## BaCaAsH (space group P6₃mc, no. 186)
HSE06 results
theoretical E_g (direct): 2.44 eV
theoretical band gap with SOC: 2.34 eV

## Ir2O3 (space group Pn-3m)
r²SCAN results
theoretical E_g (direct): 0.77 eV

## rocksalt rubidium hydride (space group Fm3̄m, no. 225)
vdW-DF-cx results
theoretical E_g (direct): 2.97 eV
measured: optical gap 4.91 eV (at an unstated temperature, by optical transmission)

## HgN₂I₂ (space group C2/m, no. 12)
r²SCAN+rVV10 results
theoretical E_g (direct): 1.80 eV
theoretical band gap with SOC: 1.30 eV

## Fr₂SeI₄ (space group I4/mmm, no. 139)
r²SCAN+rVV10 results
theoretical E_g (direct): 1.78 eV
theoretical band gap with SOC: 1.66 eV
theoretical E_g^dir (with SOC): 1.71 eV

## CaAlTaO5 (space group C2/c)
HSE06 results
theoretical E_g (direct): 5.70 eV
volumetric mass density: 5.38 g/cm³
energy relative to the most stable decomposition products: -7 meV atom⁻¹

## Tl2ThSnS4 (space group P2/m)
HSE06 results
theoretical E_g (direct): 1.71 eV
theoretical band gap with SOC: 1.21 eV
theoretical E_g^dir (with SOC): 1.55 eV

## Cs₄ReO₅ (space group I4, no. 79)
HSE06 results
theoretical E_g (direct): 2.01 eV

## C₁₀H₁₅As₅Cu₂FeI₂ (space group P1̄, no. 2)
HSE06 results
theoretical E_g (direct): 2.56 eV
theoretical band gap with SOC: 2.41 eV
theoretical E_g^dir (with SOC): 2.41 eV

## Ce₂AcUO₈ (space group Pmmm, no. 47)
HSE06 results
theoretical E_g (direct): 2.22 eV

## PtGe₂Te₂I₂Cl₂ (space group P3̄m1, no. 164)
HSE06 results
theoretical E_g (direct): 1.19 eV
theoretical band gap with SOC: 0.72 eV

## Cs₂RbCrCl₆ (space group Fm3̄m, no. 225)
HSE06 results
theoretical E_g (direct): 4.42 eV

## AgCoIrF₆ (space group P3̄1c, no. 163)
HSE06 results
theoretical E_g (direct): 3.82 eV
theoretical band gap with SOC: 3.50 eV

## BaLaAgSe3 (space group Cmcm)
HSE06 results
theoretical E_g (direct): 2.55 eV
theoretical band gap with SOC: 2.18 eV

## orthorhombic BaCu₂S₂
HSE06 results
theoretical E_g (direct): 2.07 eV
theoretical band gap with SOC: 2.07 eV
measured: band gap 2.3 eV (α)

## LiCaAcSe3 (space group P21/m)
HSE06 results
theoretical E_g (direct): 2.35 eV
theoretical band gap with SOC: 2.24 eV
theoretical E_g^dir (with SOC): 2.24 eV

## Ni₃MnCr₂(PO₄)₆ (space group R3, no. 146)
HSE06 results
theoretical E_g (direct): 0.25 eV

## Hf₂(PO₄)₂(SeO₄) (space group Cc, no. 9)
HSE06 results
theoretical E_g (direct): 5.59 eV
theoretical band gap with SOC: 5.56 eV
theoretical E_g^dir (with SOC): 5.58 eV

## germanium monosulfide (space group Cmcm, no. 63)
HSE06 results
theoretical E_g (direct): 1.46 eV
theoretical band gap with SOC: 0.82 eV
measured: GeS (B16, Pnma): band gap 1.77 eV; GeS (Pnma): smallest direct gap 1.59 eV (single crystal, 295 K, photoreflectance)

## Ca₂AlNbO₆ (space group I4/m, no. 87)
HSE06 results
theoretical E_g (direct): 4.92 eV
theoretical band gap with SOC: 4.86 eV

## KInSe (space group Cmcm)
r²SCAN+rVV10 results
theoretical E_g (direct): 0.33 eV

## Ca₃Zr₂O₇ (space group Cmcm, no. 63)
HSE06 results
theoretical E_g (direct): 5.05 eV

## NaBaYWO6 (space group F-43m)
HSE06 results
theoretical E_g (direct): 3.96 eV
theoretical band gap with SOC: 3.92 eV
theoretical E_g^dir (with SOC): 3.92 eV

## Cd₄GeSe₆ (space group Cc, no. 9)
HSE06 results
theoretical E_g (direct): 1.66 eV
theoretical band gap with SOC: 1.57 eV
measured: band gap 1.77 eV (single crystal, direct, photocurrent quantum yield spectra)